TaI3Br (Cm) by r2SCAN+rVV10 → density 6.14 g/cm³, cohesive energy 3.50 eV/atom
OsRbCl6 (P4/nmm) by r2SCAN+rVV10 → density 3.54 g/cm³, energy above competing phases 26 meV/atom, cohesive energy 3.31 eV/atom
iridium disulphide (P42/mnm) by PBEsol → density of states within about 0.2 eV of the Fermi level 0.913 states/eV per atom
Ru2Cs3O8 (R-3m), double counting: following, kelvin: 600 by PBEsol+DMFT at 600 K → magnetic ions' share of the states at the poorer edge of the gap by DMFT, taken as 0 if there is no gap or a wide band sets it 0.0 %
OsLaGe3 (I4mm) by r²SCAN → density 9.00 g/cm³, energy above competing phases -61 meV/atom, cohesive energy 5.30 eV/atom, states at Fermi level 0.38 per eV per atom
Sn2SeTe (P21/m), two-dimensional crystal, number of layers: 2 by r2SCAN+rVV10 → cleavage energy 0.5 J/m2
NaGaSeTe (P-6m2), on the lattice of InGaSeTe by LDA → density of states within about 0.2 eV of the Fermi level 0.823 states/eV per atom
Ti2HfSr2BaO9 (P-3m1) by SevenNet-l3i5 (machine-learned potential) → elastic constant C44 96.89 GPa, highest zone-centre vibration of the computed cell 801.4 cm⁻¹, Poisson's ratio (Hill average) 0.256, longitudinal speed of sound in a polycrystal 6.841 km/s, transverse speed of sound in a polycrystal 3.919 km/s, elastic Debye temperature 549.1 K
SnVRh2 (Fm-3m) by r²SCAN → magnetic moment 0.7 μB/atom
half-Heusler ScNiSb (F-43m), +2.25% biaxial strain in the (001) plane by PBEsol → lowest optical phonon at the zone centre (negative if imaginary) 188.8 cm⁻¹, mean lattice thermal conductivity at 300 K 11.57 W/(m K), lattice thermal conductivity across the c axis at 300 K 10.95 W/(m K), lattice thermal conductivity along the c axis at 300 K 12.82 W/(m K), mean lattice thermal conductivity at 300 K with a single isotope of each element 11.93 W/(m K) [measured: unstrained ScNiSb (F-43m): thermal conductivity = 8.1 W/(m K) (295 K, measured total)]
rhodium(IV) oxide (P42/mnm) by PBE → volume 11 Å³/atom
zinc-blende GaP (F-43m) by PBEsol → electron effective mass 0.31 m_e [measured: electron mass = 0.35 m_e (zincblende, X minimum)]
aluminate sodalite Al6Cd4O12S by HSE06 → calculated band gap 4.4 eV
Ag2SrSi2 (I4/mmm) by PET-OMAD-S (machine-learned potential) → shear modulus (Hill average) 44.45 GPa, Young's modulus (Hill average) 112.0 GPa, elastic constant C11 135.3 GPa, elastic constant C12 28.32 GPa, elastic constant C13 60.85 GPa, elastic constant C33 133.7 GPa
cesium trichlorochromate(II) (Cc) by r2SCAN+U → largest altermagnetic splitting 0.14 eV, mean altermagnetic splitting 0.047 eV, lead of the best altermagnetic order over the best other 12.4 meV per magnetic atom
Cu2YLiP2 (P-3m1), pair: Cu Li by PET-MAD, in a cluster expansion on structures that the potential relaxed and DFT didn't → disordering temperature by a learned potential's cluster expansion 2840 K, share of antisites at 1000 K by a learned potential's cluster expansion 2.6 %, ordering energy by a learned potential's cluster expansion 78 meV per atom
NbICl4 (C2/c) by r2SCAN+rVV10 → formation energy -1.3 eV/atom
Mn2YCaO6 (Pmn21) by r²SCAN → volume 11 Å³/atom
FeRbBr3 (Amm2) by PBE → largest atomic moment 3.42 μB, magnetisation 0.00 T, lead of parallel spins over the best other order -15 meV per magnetic atom [measured: FeRbBr3 (P63cm): ordered moment = 2 μB (powder, for Fe, 4.5 K, collinear model, one-third of Fe moments zero, neutron diffraction)]
Ta2TiC3 (I4/mmm) by r²SCAN → formation energy -0.9 eV/atom
antiperovskite InLa3N (Pm-3m) by PBEsol → density of states within about 0.2 eV of the Fermi level 0.503 states/eV per atom, shear modulus (Hill average) 45.36 GPa, Young's modulus (Hill average) 112.4 GPa, elastic constant C11 142.4 GPa, elastic constant C12 36.65 GPa, elastic constant C44 40.93 GPa
InPdMgLi (F-43m) by r²SCAN → density 6.09 g/cm³, energy above competing phases 128 meV/atom, cohesive energy 2.89 eV/atom, states at Fermi level 0.32 per eV per atom
rock-salt strontium monoselenide (Fm-3m), -0.75% uniaxial strain parallel to [001] by GW (G0W0@PBEsol) → calculated band gap 3.4 eV [measured: unstrained SrSe (NaCl type, Fm-3m): band gap = 3.81 eV (single crystal, 2 K, indirect, X conduction band to Gamma valence band)]
Li3Al2Bi2 (C2/m), -0.8% biaxial strain in the (100) plane by PET-OMAD-S (machine-learned potential) → volume 23 Å³/atom
In5YN6 (P2/m) by LAK (remark: doubtful) → hole mass (harmonic mean over directions) 0.485 m_e
B2AsSb (R3m), -0.75% uniaxial strain along [0001] by mBJ → hole mass (harmonic mean over directions) 0.244 m_e
MoWC (P3m1) by PBEsol → lowest optical phonon at the zone centre (negative if imaginary) 169.3 cm⁻¹, resistivity from phonons at 300 K (in the basal plane) 14.71 μΩ cm, resistivity from phonons at 300 K (along c) 8.644 μΩ cm, electron-phonon coupling constant λ 0.491, electrons' mean free path at 300 K 6.670 nm
InAlN2 (P3m1) by PBE → lowest optical phonon at the zone centre (negative if imaginary) 144.3 cm⁻¹
MoNbN (P3m1) by PBEsol → lowest optical phonon at the zone centre (negative if imaginary) 130.8 cm⁻¹, resistivity from phonons at 300 K (in the basal plane) 32.95 μΩ cm, resistivity from phonons at 300 K (along c) 23.68 μΩ cm, electron-phonon coupling constant λ 1.152, electrons' mean free path at 300 K 2.509 nm
U2MnO6 (P42/mnm) by r2SCAN+U → density 8.17 g/cm³, energy above competing phases -41 meV/atom
LiMgN (P4/nmm) by rev-vdW-DF2 → density 2.67 g/cm³, energy above competing phases 162 meV/atom [measured: LiMgN (antifluorite type): density = 2.41 g/cm³]
Zn2Be2STe3 (Cm) by AM05 → calculated smallest direct gap 1.462 eV